Computed values

Crystal; Symmetry; Case; measured; Functional; Remark; Result
monoclinic CdSnTe4Zn2; C2/m; biaxially strained by +3% in the (010) plane, cell otherwise fixed; -; PBEsol; -; "density of states within about 0.2 eV of the Fermi energy 0.180 states/eV per atom; mean in-plane stress (negative in compression) 3.384 GPa"
bcc Ag; -; P = 10 GPa; -; rSCAN; -; "density of states within about 0.2 eV of the Fermi energy 0.260 states/eV per atom; mean Fermi velocity ⟨vF⟩ 14.61 10⁵ m/s"
cubic PdSe; Fm-3m; -; -; vdW-DF3-opt2; -; "density of states within about 0.2 eV of the Fermi energy 0.582 states/eV per atom; mean Fermi velocity ⟨vF⟩ 9.338 10⁵ m/s"
SrIrCuZn; R3m; -0.5% uniaxial strain along [1-100]; -; r2SCAN+SOC; -; "density of states within about 0.2 eV of the Fermi energy 0.422 states/eV per atom; mean Fermi velocity ⟨vF⟩ 4.756 10⁵ m/s; strain energy per atom 0.240 meV/atom; uniaxial tensile stress (negative in compression) -0.700 GPa"
orthorhombic Co5Fe2Ni3; Amm2; fixed Co5Ni3Pt2 cell; -; HSE06; -; "density of states within about 0.2 eV of the Fermi energy 0.284 states/eV per atom; spin polarization near the Fermi level -18.90 %; max. atomic spin moment ms 3.312 Bohr magnetons"
tetragonal Pd4Si; P4/nmm; applied [100]–[001] shear of +3.6%; -; PBEsol; -; "density of states within about 0.2 eV of the Fermi energy 0.393 states/eV per atom; strain energy per atom 3.455 meV/atom; shear component of the stress tensor 2.049 GPa"
monoclinic Bi2GaIn; C2/m; biaxially strained by +2.4% in the (001) plane, cell otherwise fixed; -; LDA; -; density of states within about 0.2 eV of the Fermi energy 0.411 states/eV per atom
tetragonal AlMo2Ru; P4mm; -; -; LDA; -; "density of states within about 0.2 eV of the Fermi energy 0.810 states/eV per atom; mean Fermi velocity ⟨vF⟩ 2.995 10⁵ m/s"
rhombohedral NiRhSi4; R-3m; -; -; r2SCAN; -; "density of states within about 0.2 eV of the Fermi energy 0.167 states/eV per atom; modulus of rigidity (Hill average) 49.74 GPa; E_VRH 136.1 GPa; elastic tensor component C11 243.7 GPa; elastic tensor component C12 131.7 GPa; elastic tensor component C13 130.3 GPa"
orthorhombic HgPb2SeTe2; Imm2; -; -; optB88-vdW; -; density of states within about 0.2 eV of the Fermi energy 0.355 states/eV per atom
TiMoTe4; P-6m2; -; -; LDA; -; "density of states within about 0.2 eV of the Fermi energy 0.375 states/eV per atom; modulus of rigidity (Hill average) 23.76 GPa; E_VRH 60.76 GPa; elastic tensor component C11 96.02 GPa; elastic tensor component C12 38.40 GPa; elastic tensor component C13 24.67 GPa"
cubic AlGa2; Fd-3m; -; -; HSE06; -; density of states within about 0.2 eV of the Fermi energy 0.316 states/eV per atom
tetragonal CuGeSr; I4_1md; -; -; AM05; -; density of states within about 0.2 eV of the Fermi energy 0.473 states/eV per atom
tetragonal Al4Si (101) surface; I4/m; 13.5 Å thick film; -; TM; doubtful; density of states within about 0.2 eV of the Fermi energy 0.364 states/eV per atom
orthorhombic As3Fe2Ti4 (010) surface; Amm2; 11.1 Å thick film; -; PBEsol; -; "density of states within about 0.2 eV of the Fermi energy 0.901 states/eV per atom; spin polarization near the Fermi level -22.73 %; max. atomic spin moment ms 2.342 Bohr magnetons"
tetragonal AuCaSnZn2; I4mm; -; -; PBEsol; -; density of states within about 0.2 eV of the Fermi energy 0.425 states/eV per atom
Heusler Co2FeSi; -; -; ordered moment = 2.6 μB (L2_1 full Heusler, for Fe, 300 K, XMCD at L2); HSEsol; -; "density of states within about 0.2 eV of the Fermi energy 0.113 states/eV per atom; spin polarization near the Fermi level 100 %; max. atomic spin moment ms 3.293 Bohr magnetons"
rhombohedral Sn2Te3; R-3m; biaxially strained by +3.6% in the (0001) plane, cell otherwise fixed; -; LDA; -; "density of states within about 0.2 eV of the Fermi energy 0.573 states/eV per atom; mean in-plane stress (negative in compression) 3.198 GPa"
Pd4NiIn5; P4/mmm; (110) surface, 4.5 Å film; -; r2SCAN; -; density of states within about 0.2 eV of the Fermi energy 0.482 states/eV per atom
hcp Ta; -; -; -; AM05; -; "density of states within about 0.2 eV of the Fermi energy 1.280 states/eV per atom; mean Fermi velocity ⟨vF⟩ 4.874 10⁵ m/s"
tetragonal Pd2Pt; I4/mmm; -; -; PBEsol; -; "density of states within about 0.2 eV of the Fermi energy 2.044 states/eV per atom; mean Fermi velocity ⟨vF⟩ 2.943 10⁵ m/s; modulus of rigidity (Hill average) 61.64 GPa; E_VRH 169.9 GPa; elastic tensor component C11 339.4 GPa; elastic tensor component C12 156.8 GPa"
tetragonal Al5S4Si; I4/m; -; -; HISS; doubtful: this method may have relaxed the cell to another structure than the given one; density of states within about 0.2 eV of the Fermi energy 0.175 states/eV per atom
ScPt2Hg; P4/mmm; -; -; r2SCAN; -; "density of states within about 0.2 eV of the Fermi energy 0.445 states/eV per atom; mean Fermi velocity ⟨vF⟩ 5.549 10⁵ m/s; Poisson's ratio (Voigt–Reuss–Hill average) 0.376; aggregate compressional wave velocity VP 3.837 km/s; polycrystalline transverse sound velocity 1.713 km/s; Debye temperature (elastic) 222.1 K"
trigonal Au2Ge2TiY; P3m1; fixed YScAu2Ge2 cell; -; HSE06; -; "density of states within about 0.2 eV of the Fermi energy 0.218 states/eV per atom; spin polarization near the Fermi level 77.96 %; max. atomic spin moment ms 1.021 Bohr magnetons"
C54 Si2Ti; -; biaxially strained by -3.6% in the (001) plane, cell otherwise fixed; -; r2SCAN; -; "density of states within about 0.2 eV of the Fermi energy 0.334 states/eV per atom; strain energy per atom 45.50 meV/atom; mean in-plane stress (negative in compression) -16.07 GPa"
Ti3PbB; Pm-3m; -; -; mBEEF; -; density of states within about 0.2 eV of the Fermi energy 0.716 states/eV per atom
hexagonal IrY; P6_3/mmc; -; -; r2SCAN; -; "density of states within about 0.2 eV of the Fermi energy 0.965 states/eV per atom; mean Fermi velocity ⟨vF⟩ 3.508 10⁵ m/s; intraband plasma frequency ωp (E ∥ c) 6.690 eV; orientation-averaged ρλ product 10.78 10⁻¹⁶ Ω m²; ab-plane ρ × λ 16.51 10⁻¹⁶ Ω m²; bulk resistivity × MFP, c direction 6.362 10⁻¹⁶ Ω m²"
orthorhombic CuMgSe2; Cmc2_1; -; -; TM; -; density of states within about 0.2 eV of the Fermi energy 0.351 states/eV per atom
Y2Ru3Cu; R-3m; -; -; r2SCAN; -; "density of states within about 0.2 eV of the Fermi energy 0.977 states/eV per atom; directionally averaged bare plasma frequency 3.891 eV; free-carrier plasma energy in the ab plane 4.131 eV; intraband plasma frequency ωp (E ∥ c) 3.361 eV; orientation-averaged ρλ product 12.13 10⁻¹⁶ Ω m²; ab-plane ρ × λ 10.15 10⁻¹⁶ Ω m²"
Co2AlSi; P4/mmm; (110) surface, 3.8 Å film; -; LDA; -; "density of states within about 0.2 eV of the Fermi energy 1.095 states/eV per atom; spin polarization near the Fermi level -31.54 %; max. atomic spin moment ms 0.478 Bohr magnetons"
hexagonal Al3Cu2Y; P6/mmm; -; -; WC; -; density of states within about 0.2 eV of the Fermi energy 0.263 states/eV per atom
tetragonal Fe3Ti2Zr (110) surface; P4/mmm; 8.4 Å thick film; -; BEEF-vdW; -; "density of states within about 0.2 eV of the Fermi energy 0.871 states/eV per atom; spin polarization near the Fermi level -35.36 %; max. atomic spin moment ms 1.435 Bohr magnetons"